Computed values

Compound; Space group; System; experiment; Method; Remark; Result
BaSr3F8; Pm-3m; -; -; PBE0@PBE; -; calculated bandgap 9.52 eV
niccolite (NiAs); -; +1% (0001) biaxial strain; -; LDA; -; "DOS within ~0.2 eV of E_F 0.578 states/eV per atom; strain energy E_s 2.091 meV atom⁻¹; direction-averaged in-plane stress σ_ip (positive for tension) 2.473 GPa"
NbO₂I; Ama2; -; -; vdW-DF-cx; -; net spin moment 0.00 μB/atom
CaCu₄Al₈; I4/mmm; -; -; r²SCAN; -; net spin moment 0.00 μB/atom
Mg₅ScAl₇Si₅N₁₈; P1; -; -; r²SCAN; -; "largest thin-film transverse piezoelectric coefficient e31,f 1.49 C/m2; (e31,f²/ε)_max 20.0 GPa"
In2NbMoS4; Pmm2; wavelength: 633, thickness: 10; -; r2SCAN, for the best-conducting or the mean polarisation; above a zero of ε1 at 1.60 eV that is too damped to count; ħω_p of the lowest plasmon (most conductive polarisation or polarisation average) 8.79 eV
K₃MgH₅; P4/mmm; -; -; r²SCAN; -; net spin moment 0.00 μB/atom
Sr2ScSbO6; C2/m; -; -; HSE06; -; E_f -2.78 eV per atom
PtS₂; P-3m1; sheet, 3L; -; CHGNet 0.3.0+D3(BJ) (machine-learned potential); -; cleavage energy E_cl 0.67 J m-2
RhH₂; Fm-3m; -; -; the RPA on formation and cohesion (on PBE's orbitals); -; "RPA energy of formation ΔE_f 0.13 eV per atom; E_coh (RPA) 3.25 eV per atom"
BaCu2P2; I4/mmm; -; -; r2SCAN+rVV10; -; E_f -0.65 eV per atom
VNiB; Cmcm; -; -; PBE; -; "mass per unit volume 6.88 g/cm^3; decomposition energy ΔE_d (compound minus competing phases) 30 meV atom⁻¹; cohesive energy E_c 6.03 eV per atom; density of states at the Fermi level 0.67 per eV per atom"
SnGeSi₄; Imm2; (001) plane strained biaxially by +1.5%, remaining dimensions unchanged; -; GFN1-xTB (tight binding); -; "strain energy E_s 5.469 meV atom⁻¹; direction-averaged in-plane stress σ_ip (positive for tension) 2.346 GPa"
HfTiCN; P3m1; -; -; r2SCAN+D3(BJ)-ATM; -; average volume per atom 11.3 Å³/atom
rock-salt RbBr; Fm-3m; at 1.5 GPa; RbBr (Fm-3m) at ambient pressure: Poisson's ratio 0.298 (isotropic average of measured elastic constants); PBE; -; Voigt-Reuss-Hill Poisson ratio ν_VRH 0.327
wurtzite BN; -; -; BN (hexagonal (layered), P63/mmc): smallest direct gap 6.42 eV (film, 300 K, photocurrent excitation spectroscopy); PBE; -; calculated direct gap E_g,dir 8.247 eV
CaMg₂Sb₂; P-3m1; -0.5% (0001) biaxial strain; unstrained CaMg2Sb2 (P-3m1): volume 28.51 Å³/atom (diffraction); PET-OMat-S (machine-learned potential); -; average volume per atom 28.7 Å³/atom
Sr₂Ca₂Hg; I4/mmm; -; -; r²SCAN; -; calculated bandgap 0.00 eV
AuGa₂; Fm-3m; -1.5% (001) biaxial strain; -; PET-OMat-S (machine-learned potential); -; "strain energy E_s 1.527 meV atom⁻¹; direction-averaged in-plane stress σ_ip (positive for tension) -0.610 GPa"
Ti2InN; P63/mmc; -; -; PW91; doubtful: it includes the strain energy of another functional's geometry; E_f -1.22 eV per atom
CaNbN2; R-3m; -; -; the RPA on formation and cohesion (on PBEsol's orbitals); -; RPA energy of formation ΔE_f -1.19 eV per atom
gray tin (Sn); -; -1% (001) biaxial strain; -; GFN1-xTB (tight binding); -; frequency of the lowest Γ-point optical mode (negative values denote imaginary frequencies) 214.1 cm-1
In2Sb; P-3m1; -; -; PBEsol; -; E_f 0.00 eV per atom
LaAgAl₂; P4/nmm; -; -; PBEsol; -; average volume per atom 21.0 Å³/atom
LiGa2SbO6; R3; -; -; PBE; -; "mass per unit volume 5.77 g/cm^3; decomposition energy ΔE_d (compound minus competing phases) 49 meV atom⁻¹; cohesive energy E_c 4.52 eV per atom"
CaMg₈O₉; Immm; -; -; r²SCAN; -; net spin moment 0.00 μB/atom
orthorhombic CsSnBr3; Pnma; -; -; r2SCAN+rVV10; -; "mass per unit volume 4.30 g/cm^3; decomposition energy ΔE_d (compound minus competing phases) 0 meV atom⁻¹; cohesive energy E_c 3.09 eV per atom"
Tl₂AgTaS₄; Cm; -; -; r2SCAN+rVV10; -; bulk elastic modulus 23 GPa
full-Heusler Ba₂AuSb; -; -; -; r²SCAN; -; calculated E_g^dir 1.24 eV
CaCu5-type YCu₅; -; -; -; r²SCAN; -; E_f -0.19 eV per atom
Ti2HfCN2; P3m1; neutral Hf vacancy, 24-atom cell, from the pure elements; -; LDA; doubtful: it includes the strain energy of another functional's geometry; formation energy E_f 5.89 eV
Mg₂CdF₆; R-3; -; -; r2SCAN+rVV10; -; "shear modulus G 23 GPa; Young's modulus 59 GPa"